Computed values

[DFT-r2SCAN] Fe6Ge2Si (space group P-62m, no. 189): slope of ln(magnetic moment) vs. ln(volume) = 0.59, hydrostatic bulk modulus = 172 GPa
[DFT-r2SCAN] NbMnPd2 (space group P4/mmm, no. 123): slope of ln(magnetic moment) vs. ln(volume) = 1.27, hydrostatic bulk modulus = 161 GPa
[DFT-r2SCAN] TiFeRh2 (space group P4/mmm, no. 123): slope of ln(magnetic moment) vs. ln(volume) = 0.67, hydrostatic bulk modulus = 206 GPa
[DFT-r2SCAN] V6NiAu (space group Pm-3, no. 200): slope of ln(magnetic moment) vs. ln(volume) = 4.67, hydrostatic bulk modulus = 174 GPa
[r2SCAN+rVV10] CuMn2Te4 (space group Fd-3m, no. 227): slope of ln(magnetic moment) vs. ln(volume) = 0.73, hydrostatic bulk modulus = 58.0 GPa
[DFT-r2SCAN] MnPd7Te2 (space group I4/mmm, no. 139): slope of ln(magnetic moment) vs. ln(volume) = 0.11, hydrostatic bulk modulus = 131 GPa
[DFT-r2SCAN] Ti5Ge (space group P-62m): slope of ln(magnetic moment) vs. ln(volume) = 9.44, hydrostatic bulk modulus = 122 GPa
[DFT-r2SCAN] Cr4N (space group I41md, no. 109): slope of ln(magnetic moment) vs. ln(volume) = 1.40, hydrostatic bulk modulus = 117 GPa
[DFT-r2SCAN] ordered CoIn0.2Ga0.8 (space group P4/mmm, no. 123): slope of ln(magnetic moment) vs. ln(volume) = 3.51, hydrostatic bulk modulus = 156 GPa
[DFT-r2SCAN] Nb2V5Mo5 (space group C2/m, no. 12): slope of ln(magnetic moment) vs. ln(volume) = 15.1, hydrostatic bulk modulus = 211 GPa
[DFT-r2SCAN] Sc6Al2O (space group Fm-3m, no. 225): slope of ln(magnetic moment) vs. ln(volume) = 1.31, hydrostatic bulk modulus = 83.8 GPa
[r2SCAN+U] EuNiO3 (space group Pnma): slope of ln(magnetic moment) vs. ln(volume) = 0.36, hydrostatic bulk modulus = 172 GPa; vs observed: bulk modulus = 195 GPa (distorted perovskite, refined as orthorhombic Pbnm, 8 K, synchrotron powder XRD)